| Formula | Space group | Case | Functional | Remark | Result | experimental value |
|---|---|---|---|---|---|---|
| NiAl3 | Pnma | Ni 2p core level, reference: NiAl, in space group 221 | DFT-r2SCAN | - | binding energy from the Fermi level 853.47 eV; binding energy shift 0.67 eV; initial state part of the shift 0.56 eV; screening part of the shift 0.10 eV | - |
| InAlSb2 | P-4m2 | - | DFT (LDA) | - | lowest optical phonon at the zone centre (negative if imaginary) 36.79 cm⁻¹ | - |
| Ag2CuAsSe4 | I-4 | - | DFT-HSE06 | - | theoretical band gap 0.41 eV | - |
| VTe5 | Cmcm | - | r2SCAN+rVV10 | - | volume 31.6 Å³/atom | - |
| FeSn2(BO3)2 | C2/m | - | r2SCAN+U+rVV10 | - | mean Bader basin volume (Fe) 10.0 Å³; mean Bader basin volume (Sn) 22.6 Å³; mean Bader basin volume (B) 1.5 Å³; mean Bader basin volume (O) 13.8 Å³ | - |
| Mg8Ga2Ge | C2/m | - | DFT-r2SCAN | - | elastic constant (C44) 30.4 GPa; elastic constant (C55) 19.3 GPa; elastic constant (C66) 29.6 GPa; elastic constant (C15) -12.2 GPa; elastic constant (C25) 0.6 GPa; elastic constant (C35) 4.1 GPa | - |
| Mg3Cu2Se5 | R-3m | - | SOGGA | - | density of states within about 0.2 eV of the Fermi level 0.653 states/eV per atom | - |
| BaGa2SiO6 | C2/c | - | DFT-r2SCAN | - | mean Bader charge (Ba) 1.65 e; mean Bader charge (Ga) 1.97 e; mean Bader charge (Si) 3.33 e; mean Bader charge (O) -1.49 e | - |
| Sr3ScTa2O9 | P-3m1 | barium-for-strontium substitution (Ba_Sr) (site 2 of 2), 1 of 6 replaced | DFT-HSE06 | - | density of states within about 0.4 eV of the Fermi level 0.175 states/eV per atom | - |
| LaBO3 | Ama2 | - | DFT-r2SCAN | - | nearest neighbours (B–O) 1.37 Å; nearest neighbours (La–O) 2.36 Å | - |
| AgCu2SbSe4 | I-42m | (101) surface, terminated by Se over Cu | DFT-r2SCAN | - | work function 5.59 eV | - |
| K3PbPu3S8 | R-3m | - | r2SCAN+rVV10 | - | field gradient Vzz (K) 1.30 ×10²¹ V/m²; field gradient's asymmetry (K) 0.84; quadrupole coupling size (K) 1.90 MHz; highest NQR line (K) 1.06 MHz; field gradient Vzz (Pb) 1.26 ×10²¹ V/m²; field gradient's asymmetry (Pb) 0.11 | - |
| Cu5ScS4 | Immm | - | DFT-r2SCAN | - | electron density of states mass 0.84 m_e; effective density of conduction states at 300 K 1.9e+19 per cm³; distance to the next conduction band 0.11 eV; hole mass 0.44 m_e; hole density of states mass 0.78 m_e; effective density of valence states at 300 K 1.7e+19 per cm³ | - |
| Y2Ti2O7 | Cmc21 | - | DFT-r2SCAN | signs depend on the cell's orientation | second-harmonic coefficient (d31) 7.22 pm/V; second-harmonic coefficient (d33) 7.15 pm/V; second-harmonic coefficient (d32) -1.71 pm/V | - |
| Rb4YbI6 | R-3c | - | r2SCAN+rVV10 | - | elastic constant (C11) 21.9 GPa; elastic constant (C12) 9.0 GPa; elastic constant (C13) 7.9 GPa; elastic constant (C33) 25.1 GPa; elastic constant (C44) 9.1 GPa; elastic constant (C14) 0.6 GPa | - |
| Ag2ThF6 | Immm | - | DFT-r2SCAN | - | nearest neighbours (Th–F) 2.28 Å; nearest neighbours (Ag–F) 2.52 Å | - |
| Th5Pb4 | P63/mcm | - | DFT-r2SCAN | - | electrons per atom (filled shells, Th 6d) 2.9; band centre from the Fermi level (filled shells, Th 6d) -1.56 eV; electrons per atom (filled shells, Th 5f) 0.4; band centre from the Fermi level (filled shells, Th 5f) -1.06 eV; electrons per atom (filled shells, Pb 6s) 1.4; band centre from the Fermi level (filled shells, Pb 6s) -8.55 eV | - |
| BSe | - | sheet, two layers, turned 180°, Se over a hollow | DFT (LDA) | - | theoretical smallest direct gap 2.894 eV | - |
| Sr2Sc2(B2O5)(BO3)2 | P-1 | - | r2SCAN+rVV10 | - | volume 11.5 Å³/atom | volume 11.60 Å³/atom (diffraction) |
| KNb13O33 | C2/m | - | DFT-r2SCAN | - | volume 14.2 Å³/atom | - |
| niobium(100) [Im-3m] grown on calcium hexafluoroplatinate (11-20) [R-3] | - | - | r2SCAN+rVV10 | - | shortest distance across 1.98 Å; interface dipole -2.84 eV | - |
| CoPt3O6 | Cmmm | under 2 GPa pressure | r2SCANh | not the ground state | net moment 0.30 μB/atom | - |
| Tl2FeHfO6 | R3 | - | r2SCAN+U | - | states at Fermi level with spin-orbit coupling 0.12 per eV per atom | - |
| NaBa4SiS4 | I-4 | - | DFT-r2SCAN | - | volume 33.2 Å³/atom | - |